W (110) on CaO (001) was studied in r²SCAN+rVV10, where its equilibrium interfacial distance d$_{0}$ equals 2.46 angstrom.

BaCu2Si (Pmmn) was studied in DFT (r2SCAN), where its calculated band gap equals 0.00 eV.

In experiments on TiRu (Pm-3m), the formation enthalpy is -154 kJ/mol (calorimetry). B2 TiRu (Pm-3m) was studied in RPA@PBEsol (remark: doubtful: it includes the strain energy of another functional's geometry), where its heat of formation equals -0.78 eV/atom.

Within MACE-MPA-0 (machine-learned potential), B20 PtAl (P213) (+2.4% uniaxial strain along [111]) is found to have a wavenumber of the lowest-lying optical phonon at the Brillouin zone centre (negative if imaginary) of 82.34 cm^-1.

Within r²SCAN + spin-orbit coupling, holes in K2Cu2ThS4 (C2/m) (remark: The undoped crystal's own electrons and holes change the coefficient by 10 μV/K or more up to 10¹⁸ per cm³ at 900 K, and the second set's often at heavier doping and lower temperature too. Those values hang on the gap, and on giving electrons and holes the same relaxation time. r2SCAN usually makes a gap too narrow. HSE06 gives these bands a gap of 1.95 eV) is found to have a 900 K Seebeck coefficient when doped to 1e+18 carriers per cubic centimeter of 681 uV/K, a 900 K Seebeck coefficient when doped to 1e+19 carriers per cubic centimeter of 510 uV/K, a 900 K Seebeck coefficient when doped to 1e+20 carriers per cubic centimeter of 312 uV/K and a 900 K Seebeck coefficient when doped to 1e+21 carriers per cubic centimeter of 111 uV/K.

KLi$_{4}$Cu$_{3}$F$_{12}$ (Im$\bar{3}$, no. 204) was studied in DFT (r2SCAN), where its real part of the dielectric constant at a wavelength of 633 nm equals 3.2 and its ε$_{2}$ at 633 nm equals 0.03.

Within MACE-MPA-0 (machine-learned potential), strontium peroxide (Immm, no. 71) is found to have a wavenumber of the lowest-lying optical phonon at the Brillouin zone centre (negative if imaginary) of 184.4 cm^-1.

GeSbSe (C2/m, no. 12) was studied in r²SCAN+rVV10, where its effective electron mass at 25° to the [101] direction equals 0.26 m0, its electron m* (∥ b) equals 0.39 m0 and its effective electron mass at 2° to the [10$\bar{1}$] direction equals 1.4 m0.

Within r²SCAN+rVV10, AuIn$_{3}$P$_{2}$Te$_{2}$ (P$\bar{4}$m2, no. 115) is found to have a rigidity modulus of 21 GPa and a Young's modulus E of 56 GPa.

Within HISS, Au2SnSTe2 (P3m1) is found to have a wavenumber of the lowest-lying optical phonon at the Brillouin zone centre (negative if imaginary) of -127.4 cm^-1.

Within DFT (r2SCAN), Sc$_{2}$TiGaC (P4/mmm, no. 123) is found to have an absorptive part of the interband relative permittivity at 3 eV of 16 and an absorptive part of the interband relative permittivity at 5 eV of 9.5.

Within PET-OMat-S (machine-learned potential), MgPbAsP (I2$_{1}$2$_{1}$2$_{1}$, no. 24) is found to have a wavenumber of the lowest-lying optical phonon at the Brillouin zone centre (negative if imaginary) of 47.67 cm^-1.

KNbCl6 (R-3) (at 8 GPa) was studied in DFT (r2SCAN), where its wavenumber of the lowest-lying optical phonon at the Brillouin zone centre (negative if imaginary) equals 104.5 cm^-1, its mean high-frequency relative permittivity equals 4.638, its long-wavelength refractive index n$_{∞}$ averaged over polarisation directions equals 2.154 and its Δn (n$_{e}$ − n$_{o}$) equals 0.003.

Within DFT (r2SCAN), the (10-11) surface of ZrTiInN (P-3m1) (ending in Zr over N) is found to have a WF of 3.45 eV.

Within HSE06 + spin-orbit coupling, Si2BAs (I-42d) is found to have a 300 K thermoelectric power (TEP) without doping of -153 uV/K, a 600 K thermoelectric power (TEP) without doping of -69 uV/K and a 900 K thermoelectric power (TEP) without doping of -27 uV/K.

Sc$_{4}$Bi$_{3}$Se (Pm$\bar{3}$m, no. 221) (Immm ordered phase, 50% dissimilar pairs) was studied in DFT (r2SCAN), where its ρ equals 7.157 g/cc, its mean nearest-neighbour distance equals 2.951 angstrom and its lattice parameter a equals 5.901 angstrom.